Measured properties

- MgSO3(H2O)6 (hexagonal, R3, hexagonal axes, Z = 3): conventional cell volume (lab-measured) 614.3 Å³
- TiO2 (Pbca, 24 atoms per cell, diffraction): conventional cell volume (lab-measured) 257.4 Å³
- Rb3Pr3P4S16 (P-1, Z = 2, diffraction): conventional cell volume (lab-measured) 1390 Å³
- Ag8SiS6 (Pna21, 60 atoms per cell, 298 K, powder XRD): conventional cell volume (lab-measured) 1180 Å³